- PBr7 (Pnma, Z = 4, diffraction): volume of the conventional unit cell (measured) 1091 Å³, or 34.08 Å³ per atom
- K2CuC2O6 (Fdd2, 88 atoms per cell, diffraction): volume of the conventional unit cell (measured) 1242 Å³, or 14.11 Å³ per atom
- BeO (hexagonal, P63mc, Z = 2): volume of the conventional unit cell (measured) 27.39 Å³, or 6.85 Å³ per atom
- Li2ZrTeO6 (R3, hexagonal axes, Z = 3, X-ray diffraction): volume of the conventional unit cell (measured) 320.8 Å³, or 10.69 Å³ per atom
- TaC (fcc, Fm-3m, Z = 4, 298 K): volume of the conventional unit cell (measured) 87.59 Å³, or 10.95 Å³ per atom
- WBe2 (C14, P63/mmc, Z = 4): volume of the conventional unit cell (measured) 124.8 Å³, or 10.40 Å³ per atom
- VBr2 (CdI2 type, P-3m1, Z = 1): volume of the conventional unit cell (measured) 75.99 Å³, or 25.33 Å³ per atom
- Ag2Mo2O7 (P-1, Z = 2, diffraction): volume of the conventional unit cell (measured) 293.8 Å³, or 13.36 Å³ per atom
- Y2V2O7 (Fd-3m, Z = 8, X-ray diffraction): volume of the conventional unit cell (measured) 1004 Å³, or 11.41 Å³ per atom
- Cs3Bi2Br9 (layered vacancy-ordered perovskite, P-3m1, Z = 1, 300 K, powder XRD): volume of the conventional unit cell (measured) 541 Å³, or 38.64 Å³ per atom
- NbAs (I41md, 8 atoms per cell): volume of the conventional unit cell (measured) 138.8 Å³, or 17.35 Å³ per atom
- K2SnCl6 (K2PtCl6 type, Fm-3m, 36 atoms per cell): volume of the conventional unit cell (measured) 1001 Å³, or 27.80 Å³ per atom